Calculated properties

cubic cesium strontium chloride in Pm3̄m, No. 221; MACE-MPA-0+D3(BJ) (machine-learned potential); formation energy -2.5 eV/atom
orthorhombic VCr₂O₆ in Cmcm, No. 63; r²SCAN+U (remark: the magnetic order is undecided); net magnetic moment 0.0 μB/atom
tetragonal Pt₂CaSi in I4/mcm, No. 140; r2SCAN; net magnetic moment 0.0 μB/atom
monoclinic Ga₃AsP₂O₁₂ in C2, No. 5, (100) in-plane biaxial strain of -0.8%; PBEsol; static dielectric constant 6
tetragonal AlScN₂ in P4̄m2, No. 115; PBEsol (remark: without LO-TO splitting); highest zone-center phonon frequency 655 cm-1
durangite (NaAlAsO₄F); r2SCAN; net magnetic moment 0.0 μB/atom
trigonal Mn₂PI in P3̄m1, No. 164; r2SCAN; density 4.84 g/cm³; energy above competing phases 25 meV/atom; cohesive energy 3.41 eV/atom
orthorhombic AuCuS in Cmme, No. 67; HSE06+D3; theoretical band gap 0.6 eV
tetragonal Ag₃Ti in P4/mmm, No. 123; MACE-MPA-0 (machine-learned potential); lowest optical phonon at the zone centre (negative if imaginary) 73.18 cm⁻¹
orthorhombic CoHf₅LuTe₂ in Amm2, No. 38; r²SCAN+rVV10, from the Fermi surface; mean plasma frequency 3.26 eV
monoclinic BiSbIBr in C2/m, No. 12; HSE06; theoretical band gap 1.1 eV
trigonal Th₂N₂S in P3̄m1, No. 164, temperature: 300; r2SCAN; lattice thermal conductivity in its best direction at 300 K by the Boltzmann equation in r2SCAN 20.31 W/(m K); lattice thermal conductivity in its worst direction at 300 K by the Boltzmann equation in r2SCAN 10.53 W/(m K); ratio of the best direction's lattice thermal conductivity to the worst's at 300 K by the Boltzmann equation in r2SCAN 1.93; mean lattice thermal conductivity with one isotope of each element at 300 K by the Boltzmann equation in r2SCAN 17.08 W/(m K); mean width of the phonons, as a share of their frequency, at 300 K by the Boltzmann equation in r2SCAN 0.7 %; share of the lattice thermal conductivity that is tunnelling between modes at 300 K by the Boltzmann equation in r2SCAN 0.0 %
tetragonal Pb₂Si₅O₁₂ in I4̄, No. 82; r2SCAN; electronic permittivity 2.63; lowest optical vibration at Γ -25 cm⁻¹; highest vibration at Γ, with the longitudinal shift 1261 cm⁻¹
orthorhombic CoLuC₂ in Amm2, No. 38; r²SCAN+rVV10; highest plasma frequency of any direction 3.29 eV; difference between the highest and the lowest plasma frequency 1.20 eV
trigonal AlGaInN₃ in P3m1, No. 156, uniaxial strain ∥ [0001]: +1.2%; PBEsol; lattice constant a 3.250 Å; lattice constant c 8.179 Å; density 5.627 g/cm³; mean distance to the nearest neighbour 1.958 Å; shortest distance from Ga to its first shell of neighbours 1.964 Å; longest distance from Ga to its first shell of neighbours 1.987 Å
tetragonal CoLaGe₂Si in I4mm, No. 107; r2SCAN; volume 18 Å³/atom
monoclinic titanium dioxide in C2, No. 5; HSE06; volume 19 Å³/atom; vs expt.: TiO2 (P42/mnm): volume 10.38 Å³/atom (diffraction)
SrP in P-62m; PBE; density 3.45 g/cm³; energy above competing phases -27 meV/atom; cohesive energy 3.62 eV/atom
AcB6 in P6/mmm; r2SCAN; volume 13 Å³/atom
trigonal HgThAsP in P3m1, No. 156; HSE06; formation energy -0.7 eV/atom
monoclinic MgPb₂F₆ in P2₁, No. 4; r²SCAN+rVV10; volume 14 Å³/atom
CuAlO2 in I-4m2; PBE; density 3.93 g/cm³; energy above competing phases 123 meV/atom; cohesive energy 5.22 eV/atom; vs expt.: CuAlO2 (rhombohedral, R-3m): density 5.104 g/cm³ (X-ray)
monoclinic MoNbO₅Cl in Cm, No. 8; HSE06; theoretical least direct gap 3.43 eV
orthorhombic gallium monoxide in Imm2, No. 44; r2SCAN; net magnetic moment 0.0 μB/atom